Computed values

Calculations on ordered MgScMo0.5W0.5O4 [C2/m] with hybrid DFT (HSE06) (remark: not the ground state) yield a lowest optical phonon at the zone centre (negative if imaginary) of -213.2 cm⁻¹.
With DFT (r2SCAN), we obtain for CaMg2Cu3 [P6_3/mmc] a mean Bader charge (Ca) of 1.33 e, a mean Bader charge (Mg) of 1.45 e and a mean Bader charge (Cu) of -1.41 e.
With r²SCAN-L, we obtain for MgCd2S2Se [Imm2] (at 2 GPa) a computed smallest direct gap of 1.785 eV.
With DFT (r2SCAN), we obtain for LiGaH3 [P21/c] a hole mass (at 9° from [101]) of 0.62 m_e, a hole mass (along b) of 1.1 m_e and a hole mass (at 17° from [10−1]) of 4.0 m_e.
With r²SCAN+rVV10, we obtain for P-1 HfZrO4(001) [baddeleyite (001)] on P21/m HfS3(001) a work of separation of 0.328 J/m², a shortest distance across of 2.93 Å and an interface dipole of 0.497 eV.
Calculations on Ni incorporated on the Au sublattice in AuSb2S2 [P-1] (1 out of 6) with r²SCAN+rVV10 yield a substitution energy of -0.28 eV.
Calculations on BaIn2(P2O7)2 [C2/c] with DFT (r2SCAN) yield a bulk modulus of 57 GPa.
With r²SCAN+rVV10, we obtain for ordered W0.5Mo0.5SeS [P-6m2] a density of 7.19 g/cm³, an energy above competing phases of 13 meV/atom and a cohesive energy of 5.15 eV/atom.
With PET-OMat-S (machine-learned potential), we obtain for MgGe2HgTe4 [P2/m] a shear modulus (Hill average) of 16.70 GPa, a Young's modulus (Hill average) of 44.53 GPa, a Poisson's ratio (Hill average) of 0.333, a longitudinal speed of sound in a polycrystal of 3.182 km/s, a transverse speed of sound in a polycrystal of 1.592 km/s and an elastic Debye temperature of 175.6 K.
With hybrid DFT (HSE06), we obtain for Ca3VBr8 [R-3m] a computed band gap of 4.17 eV.
With BEEF-vdW, we obtain for TaHfMo2P4 [Amm2] a density of states within about 0.2 eV of the Fermi level of 0.318 states/eV per atom.
Calculations on MoCo4Rh2Ga [P4/mmm] with SevenNet-l3i5 (machine-learned potential) yield a bulk modulus of 154 GPa.
With DFT (r2SCAN), we obtain for La2Cu6P3 [P-62m] a reflectance (450 nm) of 45 %, a reflectance (550 nm) of 44 %, a reflectance (633 nm) of 43 % and a reflectance (650 nm) of 42 %.
With r²SCAN shifted to the HSE06 gap, we obtain for BaAg2GeS4 [I222] a computed onset above band gap of 1.37 eV, an onset of direct absorption at 10 per μm of 3.58 eV, a direct absorption at 589 nm of 0.13 per μm and an efficiency of an ideal solar cell 0.5 μm thick by direct absorption of 5.9 %.
Calculations on LiCrP2Se6 [C2] with r²SCAN+rVV10 yield a mean Bader basin volume (Li) of 3.7 Å³, a mean Bader basin volume (Cr) of 11.0 Å³, a mean Bader basin volume (P) of 14.6 Å³ and a mean Bader basin volume (Se) of 30.6 Å³.
With DFT (r2SCAN), we obtain for pyrite-type ruthenium dioxide a Poisson's ratio (Hill average) of 0.276, a longitudinal speed of sound in a polycrystal of 8.253 km/s, a transverse speed of sound in a polycrystal of 4.594 km/s and an elastic Debye temperature of 719.9 K. In experiments on RuO2 (P42/mnm), the Debye temperature is 587 K (single crystal, calorimetric, T^3 term of specific heat).
With DFT (r2SCAN), we obtain for BaLaCuRuO6 [P1] an energy above hull of 34 meV/atom, a cohesive energy of 5.48 eV/atom and a density of 7.02 g/cm³.
Calculations on BaSrAu [P3m1] with r²SCAN+rVV10 yield a computed band gap of 0.00 eV.
Calculations on La2Zn3Al5 [Ibam] with DFT (r2SCAN) yield an absorption of a small sphere in water (400 to 700 nm) of 11 μm²/μm³ and an absorption of a small sphere in water (700 to 1350 nm) of 4.3 μm²/μm³.
With DFT (r2SCAN), we obtain for Ag7AlF12 [P-1] a shear modulus of 13.7 GPa, a Young's modulus of 37.7 GPa, a Poisson ratio of 0.38, a density of 6.17 g/cm³, a hydrostatic bulk modulus of 41.2 GPa and a universal anisotropy index of 2.1.
Calculations on electrons in the conduction band of BiCuSnS4 [Imma] with r²SCAN + SOC (remark: The undoped crystal's own electrons and holes change the coefficient by 10 μV/K or more up to 10¹⁹ per cm³ at 300 K, up to 10²⁰ at 600 K and up to 10²⁰ at 900 K, and the second set's often at heavier doping and lower temperature too. Those values hang on the overlap, and on giving electrons and holes the same relaxation time. r2SCAN can close a real gap. HSE06 gives these bands a gap of 0.29 eV) yield a highest power factor over relaxation time (300 K) of 4.4 ×10¹⁰ W/(m K² s), a highest power factor over relaxation time (600 K) of 14 ×10¹⁰ W/(m K² s) and a highest power factor over relaxation time (900 K) of 22 ×10¹⁰ W/(m K² s).
With DFT (r2SCAN), we obtain for YMo2 [Fd-3m] an elastic constant (C11) of 198 GPa, an elastic constant (C12) of 122 GPa and an elastic constant (C44) of 49.9 GPa.
Calculations on Tl2ReBr6 [P-1] with hybrid DFT (HSE06) yield a computed least direct gap of 2.62 eV.
Calculations on Cu3AuGe [Cmcm] with DFT (r2SCAN) yield a resistivity times mean free path along worst axis of 12.6 ×10⁻¹⁶ Ω m².